[DFT-r2SCAN] AgSiF5 (C2/c, #15): electron density of states mass = 0.62 m_e, effective density of conduction states at 300 K = 1.2e+19 per cm³, distance to the next conduction band = 2.96 eV, hole mass = 21 m_e, hole density of states mass = 20 m_e, effective density of valence states at 300 K = 2.3e+21 per cm³
[DFT-r2SCAN] Zn4B6O12Se (I-43m, #217): quadrupole coupling size (B) = 0.136 MHz, highest NQR line (B) = 0.068 MHz, field gradient Vzz (O) = -9.63 ×10²¹ V/m², field gradient's asymmetry (O) = 0.85, quadrupole coupling size (O) = 5.96 MHz, highest NQR line (O) = 1.62 MHz
[DFT-r2SCAN] lanthanum chromium carbide (LaCrC2) (Amm2, #38): volume = 15 Å³/atom
[r²SCAN+rVV10] Cs6HCl2F3 (C2/m, #12): electrons per atom (filled shells, Cs 5p) = 5.9, band centre from the valence band top (filled shells, Cs 5p) = -8.00 eV, electrons per atom (filled shells, H 1s) = 1.6, band centre from the valence band top (filled shells, H 1s) = -0.09 eV, electrons per atom (filled shells, Cl 3p) = 5.8, band centre from the valence band top (filled shells, Cl 3p) = -2.43 eV
[DFT-r2SCAN] intermetallic Pd5CdAl4 (P4/mmm, #123): field gradient Vzz (Cd) = -3.87 ×10²¹ V/m², field gradient's asymmetry (Cd) = 0.00
[r²SCAN+U] silver nickel palladium oxide (Ag3NiPd3O8) (C2/m, #12): plasma frequency = 2.71 eV, rms Fermi velocity = 3.87 ×10⁵ m/s, resistivity times mean free path = 26.5 ×10⁻¹⁶ Ω m², lowest plasma frequency = 1.56 eV, highest plasma frequency = 3.43 eV, resistivity times mean free path along best axis = 16.9 ×10⁻¹⁶ Ω m²
[r²SCAN+rVV10 shifted to the HSE06 gap] C7H13ClOPdS (P-1, #2): onset of direct absorption at 1 per μm = 3.46 eV, computed onset above band gap = 0.10 eV, onset of direct absorption at 10 per μm = 3.58 eV, direct absorption at 589 nm = 0.00 per μm, efficiency of an ideal solar cell 0.5 μm thick by direct absorption = 1.5 %
[r²SCAN with HSE06 band edges] Al7BN8 (Cm, #8), Ta substitutional on Al, Wyckoff site 4b, x = 0.34, y = 0.24, z = 0.17, growth conditions minimizing the defect formation energy: formation energy with Fermi level at valence band top (charge +2) = -3.65 eV, formation energy with Fermi level at valence band top (charge +1) = -0.42 eV, formation energy with Fermi level at valence band top (charge 0) = 3.22 eV, formation energy with Fermi level at valence band top (charge -1) = 7.50 eV, formation energy with Fermi level at valence band top (charge -2) = 12.60 eV, formation energy with Fermi level at valence band top (charge -3) = 17.89 eV
[DFT-r2SCAN] intermetallic Mg4Rh2Bi5 (P2/m, #10): resistivity times mean free path along worst axis = 30.0 ×10⁻¹⁶ Ω m²
[r²SCAN with spin–orbit coupling] lithium gallium silicide (LiGaSi) (F-43m, #216) (remark: The undoped crystal's own electrons and holes change the coefficient by 10 μV/K or more up to 10¹⁹ per cm³ at 600 K and up to 10²⁰ at 900 K, and the second set's often at heavier doping and lower temperature too. Those values hang on the gap, and on giving electrons and holes the same relaxation time. r2SCAN usually makes a gap too narrow. HSE06 gives these bands a gap of 0.54 eV): undoped Seebeck coefficient (300 K) = 132 μV/K, undoped Seebeck coefficient (600 K) = 100 μV/K, undoped Seebeck coefficient (900 K) = 81 μV/K
[PBEsol with spin–orbit coupling] Pt2Te (P63/mmc): superconducting gap = 0.063 meV, London penetration depth = 44 nm, coherence length = 1400 nm, Sommerfeld coefficient with phonon enhancement = 5.8 mJ/(K² mol of formula units), states of both spins at Fermi level = 0.56 per eV per atom, plasma energy = 5.4 eV
[AMSET without the carriers' screening of phonons (r²SCAN's bands fitted to HSE06's, with spin-orbit coupling)] magnesium niobium nitride (Mg2NbN3) (P21/c, #14), temperature: 600, bands: hse06, carriers: holes, doping: 19: mobility of holes at 600 K by AMSET = 18 cm²/(V s), mobility of holes at 600 K by AMSET along the second-best axis = 10 cm²/(V s), share of polar phonons in the pure crystal's scattering of holes at 600 K = 99 %, rate at which polar phonons scatter holes in the pure crystal at 600 K = 117.1 per ps, mobility with 10¹⁹ holes per cm³ at 600 K by AMSET = 16 cm²/(V s), conductivity with 10¹⁹ holes per cm³ at 600 K by AMSET = 25 S/cm
[DFT-r2SCAN] calcium palladium phosphide (CaPd2P) (Cmcm, #63): resistivity times mean free path along worst axis = 22.9 ×10⁻¹⁶ Ω m²
[DFT-HSE06] CePaO4 (R-3m): computed least direct gap = 2.20 eV
[HSE06 with spin–orbit coupling] rubidium platinum sulfide (RbPt2S3) (R-3m, #166), conduction electrons: Seebeck coefficient at 900 K (doping 1e+18 per cm³) = -672 μV/K, Seebeck coefficient at 900 K (doping 1e+19 per cm³) = -474 μV/K, Seebeck coefficient at 900 K (doping 1e+20 per cm³) = -279 μV/K, Seebeck coefficient at 900 K (doping 1e+21 per cm³) = -102 μV/K
[DFT-r2SCAN] GdNiAl2 (Cmcm): electrons per atom (filled shells, Al 3p) = 2.3, band centre from the Fermi level (filled shells, Al 3p) = -2.87 eV
[DFT-r2SCAN] MgIn3 (I4/mmm), on the lattice of TiIn3: mean distance to the nearest neighbour = 2.960 Å, mean distance from the Mg site to its 12 nearest neighbours = 3.109 Å
[HSEsol] lithium radium antimonide (Li4RaSb2) (R-3m, #166): lowest optical phonon at the zone centre (negative if imaginary) = 61.32 cm⁻¹
[DFT-r2SCAN] intermetallic Mg2Pt2In (Immm, #71): plasma frequency = 6.34 eV, rms Fermi velocity = 10.1 ×10⁵ m/s, resistivity times mean free path = 12.8 ×10⁻¹⁶ Ω m², lowest plasma frequency = 4.79 eV, highest plasma frequency = 7.99 eV, resistivity times mean free path along best axis = 8.21 ×10⁻¹⁶ Ω m²
[DFT-r2SCAN] Cu2KH3S2O10 (C2/m, #12): bulk modulus = 55 GPa
[DFT-r2SCAN] intermetallic Ni4Rh3Zn (I4/mmm, #139): plasma frequency = 4.37 eV, rms Fermi velocity = 3.30 ×10⁵ m/s, resistivity times mean free path = 10.2 ×10⁻¹⁶ Ω m², lowest plasma frequency = 3.42 eV, highest plasma frequency = 4.77 eV, resistivity times mean free path along best axis = 8.94 ×10⁻¹⁶ Ω m²
[RPA@r²SCAN] CaSn2Se3 (P-3m1): formation energy = -1.0 eV/atom
[r²SCAN+rVV10 with HSE06 band edges] P21/m HfSe3(10-1) on Fm-3m Cs2SnCl6(110), fit 2: valence offset (film less substrate) = 3.50 eV, conduction offset (film less substrate) = 0.404 eV
[DFT-PBEsol] NbTiCN (P-3m1, #164): elastic constant C33 = 676.1 GPa, elastic constant C44 = 138.5 GPa, Poisson's ratio (Hill average) = 0.248, longitudinal speed of sound in a polycrystal = 8.850 km/s, transverse speed of sound in a polycrystal = 5.123 km/s, elastic Debye temperature = 772.4 K; vs experiment: NbTiCN (alloy, Fm-3m): Poisson's ratio = 0.22 (sound velocity)
[HSE06 with spin–orbit coupling] strontium calcium zinc antimonide (SrCaZnSb2) (Cmc21, #36): undoped carriers of each sign (300 K) = 1.7e+15 per cm³, undoped carriers of each sign (600 K) = 2.9e+17 per cm³, undoped carriers of each sign (900 K) = 2.2e+18 per cm³
[DFT-PBEsol] intermetallic LaPt (P63/mmc, #194): net magnetic moment = 0.0 μB/atom
[r²SCAN with HSE06 band edges] bismuth zinc vanadium oxide (BiZn2VO6) (P-1, #2), O-site vacancy, Wyckoff position 2i (0.44, 0.62, 0.19): zero phonon line (hole capture at charge +1) = 2.70 eV, relaxation energy (hole capture at charge +1) = 1.20 eV, mean phonon energy (hole capture at charge +1) = 61 meV, lower bound on the Huang Rhys factor (hole capture at charge +1) = 19.8, classical barrier to nonradiative capture (hole capture at charge +1) = 0.47 eV, emission peak if radiative (hole capture at charge +1) = 1.50 eV
[DFT-r2SCAN] W2S3O3 (C2/m, #12): density = 5.026 g/cm³, mean distance to the nearest neighbour = 2.005 Å, lattice constant a = 8.241 Å, lattice constant b = 7.280 Å, lattice constant c = 5.639 Å, β of the conventional cell = 90.80 °
[r²SCAN with spin–orbit coupling] MoWSeS3 (P3m1, #156) (remark: The undoped crystal's own electrons and holes change the coefficient by 10 μV/K or more up to 10¹⁹ per cm³ at 900 K, and the second set's often at heavier doping and lower temperature too. Those values hang on the gap, and on giving electrons and holes the same relaxation time. r2SCAN usually makes a gap too narrow. HSE06 gives these bands a gap of 1.08 eV): undoped conductivity over relaxation time (a, 600 K) = 0.0039 ×10¹⁸ per Ω m s, undoped conductivity over relaxation time (a, 900 K) = 0.079 ×10¹⁸ per Ω m s, undoped conductivity over relaxation time (c, 600 K) = 0.00019 ×10¹⁸ per Ω m s
[r²SCAN+U] silver nickel iron fluoride (AgNiFeF6) (P-31c, #163): field gradient Vzz (Fe) = 1.92 ×10²¹ V/m², field gradient's asymmetry (Fe) = 0.00, field gradient Vzz (F) = -7.00 ×10²¹ V/m², field gradient's asymmetry (F) = 0.42
[GFN1-xTB (tight binding)] Ga3P2As (P3m1), -1.5% biaxial strain in the (0001) plane: volume = 22 Å³/atom
[DFT-HSE06] K2C4O2S2·2H2O (P21/c, #14): electronic permittivity = 3.35, refractive index = 1.83, birefringence = 0.534, reflectance below the gap = 0.086, electronic polarisability = 23.5 Å³ per formula unit